Calculated properties

Crystal  Symmetry  System  Method  Remark  Result  expt.
orthorhombic GaAsO4  C2221, orthorhombic  -  r2SCAN+rVV10  -  formation energy -1.67 eV per atom  GaAsO4 (P3121): formation enthalpy -240.6 kcal/mol (298 K)
ErSI  R-3m  temperature: 300, mass of: I, mass: 35.5  Boltzmann equation in r2SCAN+rVV10, with I's mass set to 35.5  -  mean lattice thermal conductivity at 300 K by the Boltzmann equation in r2SCAN, with one element's mass changed 2.57 W/(m K); lattice thermal conductivity in its best direction at 300 K by the Boltzmann equation in r2SCAN, with one element's mass changed 3.44 W/(m K); lattice thermal conductivity in its worst direction at 300 K by the Boltzmann equation in r2SCAN, with one element's mass changed 0.83 W/(m K); ratio of the best direction's lattice thermal conductivity to the worst's at 300 K by the Boltzmann equation in r2SCAN, with one element's mass changed 4.16; mean lattice thermal conductivity with one isotope of each element at 300 K by the Boltzmann equation in r2SCAN, with one element's mass changed 2.58 W/(m K); mean width of the phonons, as a share of their frequency, at 300 K by the Boltzmann equation in r2SCAN, with one element's mass changed 2.3 %  -
rock-salt LaAs  -  -  DFT-r2SCAN  -  density 5.96 g/cm³; energy above competing phases -270 meV/atom; cohesive energy 5.24 eV/atom  cohesive energy 1039 kJ/mol (heats of formation)
orthorhombic ordered Cs1.5Na0.5Te  Cmcm, orthorhombic  element: Cs  PBEsol, harmonic  -  root-mean-square displacement of Cs along one axis at 298 K by PBEsol 0.198 Å  -
hexagonal rubidium zinc vanadium oxide (RbZnVO4)  P63, hexagonal  -  DFT-PBE  -  density 3.48 g/cm³; cohesive energy 4.95 eV/atom  -
monoclinic barium antimonide (BaSb3)  C2/m, monoclinic  -  DFT-r2SCAN  -  formation energy -0.69 eV per atom  -
hexagonal ScBC  P63/mmc, hexagonal  -  DFT-r2SCAN  -  density 4.20 g/cm³; cohesive energy 6.60 eV/atom; states at Fermi level 0.12 per eV per atom  -
anatase-type SnO2  I41/amd, tetragonal  -  DFT-r2SCAN  -  density 6.13 g/cm³; energy above competing phases 86 meV/atom; cohesive energy 4.76 eV/atom  SnO2 (P42/mnm): cohesive energy 1381.1 kJ/mol (atomisation enthalpy at 298 K); SnO2 (tetragonal, P42/mnm): density 7 g/cm³
tetragonal Ti3VCN3  P4mm, tetragonal  -  DFT-r2SCAN  -  density 5.482 g/cm³; mean distance to the nearest neighbour 2.068 Å; lattice constant a 2.988 Å; lattice constant c 8.435 Å; mean distance from the V site to its 6 nearest neighbours 2.106 Å  -
tetragonal double perovskite Sr2ZnWO6  -  -  r2SCANh  -  volume 12.4 Å³ per atom  Sr2ZnWO6 (Fm-3m): volume 12.59 Å³/atom (diffraction)
cubic Fr2GeH6  Fm-3m, cubic  gap: HSE06, wavelength: 589, thickness: 500  r2SCAN with independent particles and HSE06's gap  -  electronic permittivity by independent particles 3.34  -
rhombohedral ordered AlP0.5Sb0.5  R-3m, rhombohedral  -  DFT (LDA)  -  density of states within about 0.2 eV of the Fermi level 0.362 states/eV per atom; mean Fermi velocity 8.778 10⁵ m/s  -
LaBi3S6  Pmc21  -  r2SCAN+rVV10  -  density 6.33 g/cm³; energy above competing phases 23 meV/atom; cohesive energy 3.99 eV/atom  -
tetragonal intermetallic RhIrAl2  P4/mmm, tetragonal  -  DFT-PBEsol  -  volume 13.3 Å³ per atom  -
AlB2-type TiB2  -  +2.4% [1-100] uniaxial strain, lateral dimensions fixed  DFT-PBEsol  -  mean distance to the nearest neighbour 1.959 Å; shortest distance from Ti to its first shell of neighbours 2.367 Å; longest distance from Ti to its first shell of neighbours 2.393 Å  -
Y3CoIr2Sn3  P-62m  -  DFT-r2SCAN  -  density 9.62 g/cm³; energy above competing phases 40 meV/atom; cohesive energy 5.32 eV/atom; states at Fermi level 0.73 per eV per atom  -
SrIF  P63/mmc  -  an optimally tuned hybrid with spin-orbit coupling  -  calculated band gap 5.97 eV  -
rhombohedral Sr2NH  R-3m, rhombohedral  [11-20] axis strained uniaxially by +1.2%  DFT-PBEsol  -  shear modulus (Hill average) 31.25 GPa; Young's modulus (Hill average) 75.54 GPa; energy relative to the unstrained cell 0.790 meV/atom; uniaxial stress, positive in tension 1.144 GPa; Poisson's ratio (Hill average) 0.209  -
orthorhombic yttrium bismuth sulfide (YBiS3)  Pnma, orthorhombic  -  r2SCAN+rVV10  -  formation energy -1.44 eV per atom  -
ZnGe2I6  Pm  -  r2SCAN+D4  -  formation energy -0.39 eV per atom  -
triclinic calcium iron oxide (Ca5Fe3O12)  P1, triclinic  -  DFT-r2SCAN  the magnetic order is undecided  net magnetic moment 0.00 μB per atom  -
PdTe2  P-3m1  at 2 GPa  DFT-r2SCAN  -  calculated band gap 0.00 eV  PdTe2 (C6, P-3m1) at ambient pressure: band gap 0 eV (a metal, no gap)
trigonal Zn3ONBr  P3m1, trigonal  -  r2SCAN+rVV10  -  formation energy -0.63 eV per atom  -
rhombohedral calcium silver fluoride (CaAgF3)  R-3, rhombohedral  -  r2SCAN+rVV10  -  formation energy -2.93 eV per atom  -
monoclinic GaAl2PSb2  Cm, monoclinic  cell parameters taken from GaAl2PAs2  DFT-r2SCAN  -  calculated smallest direct gap 0.758 eV  -
zinc-blende MgSe  F-43m  -  DFT-PBEsol  -  mean lattice thermal conductivity at 300 K 18.43 W/(m K); mean lattice thermal conductivity at 300 K with a single isotope of each element 19.75 W/(m K)  -
tetragonal Cd3STe2  I-4m2, tetragonal  -  PET-OMAD-S (machine-learned potential)  -  formation energy -0.44 eV per atom  -
α-Ta2C  P-3m1, trigonal  at p = 6 GPa  rev-vdW-DF2  -  lowest optical phonon at the zone centre (negative if imaginary) 131.5 cm⁻¹  -
VMnB2  Cc  -  DFT-r2SCAN  -  calculated band gap 0.00 eV  -
antifluorite K2Te  -  -  DFT (LDA)  -  volume 42.0 Å³ per atom  volume 45.15 Å³/atom (diffraction)
tetragonal intermetallic W3Ta  P42/mmc, tetragonal  -  MACE-MPA-0 (machine-learned potential)  -  lowest optical phonon at the zone centre (negative if imaginary) 65.32 cm⁻¹  -
hexagonal intermetallic AlCu  P63/mmc, hexagonal  -  DFT-r2SCAN  -  density of states within about 0.2 eV of the Fermi level 0.373 states/eV per atom; mean Fermi velocity 10.69 10⁵ m/s  -